Reported measurements

Experiment gives TlHg3As2Cl3 (Pbcm, Z = 4, diffraction) a conventional cell volume of 951 Å³.
Experiment gives C10H8Cl4N2Pt (P-1, 25 atoms per cell, 150 K, diffraction) a conventional cell volume of 339 Å³.
Experiment gives NbF4 (tetragonal, I4/mmm, Z = 2) a conventional cell volume of 136 Å³.
Experiments find that Al4C3 (9R, R-3m, hexagonal axes, 21 atoms per cell, X-ray diffraction) has a conventional cell volume of 239 Å³.
Experiments find that CaAu2F12 (P-4m2, 15 atoms per cell, diffraction) has a conventional cell volume of 212 Å³.
Experiment gives TaTc (Pm-3m, Z = 1, diffraction) a conventional cell volume of 32 Å³.
Experiments find that Na2Si2O5 (Pna21, 36 atoms per cell, diffraction) has a conventional cell volume of 470 Å³.
Experiment gives K3Sn5Cl3F10 (Cmcm, Z = 4, 173 K, diffraction) a conventional cell volume of 1700 Å³.
Experiments find that ErCu2In (MnCu2Al type, Fm-3m, 16 atoms per cell) has a conventional cell volume of 285 Å³.
Experiment gives PdPS (Pbcn, Z = 8) a conventional cell volume of 430 Å³.
Experiments find that RbCl (NaCl type, Fm-3m, Z = 4, powder, 299 K, X-ray diffraction) has a conventional cell volume of 286 Å³.
Experiment gives VFe2Ge (MnCu2Al type, Fm-3m, Z = 4) a conventional cell volume of 192 Å³.